Crystal	Symmetry	Case	Method	Result	measured
cubic BiTe (bismuth monotelluride)	Fm-3m	(001) biaxial strain, ε = -1.5%	r²SCAN	V/N 33.0 Å³ per atom	unstrained BiTe (Fm-3m): volume = 33.85 Å³/atom (diffraction)
C7H4O3S	P21/c	-	r²SCAN+rVV10 shifted to the HSE06 gap	n (λ = 589 nm, E at 25° to a) 1.56; refractive index along the b axis at 589 nm 1.94; principal index of refraction at λ = 589 nm with vibration direction 23° from c 2.17	-
trigonal YScCSe	P-3m1	-	r²SCAN	real part ε1 of the complex permittivity for 633 nm light 12; dielectric loss factor ε″ at 633 nm wavelength 9.0	-
NbPtGe	Pnma	(010) surface, 5.9 Å film	GGA-PBEsol	density of electronic states g(E) within roughly 0.2 eV on either side of the Fermi level 0.788 states/eV per atom	-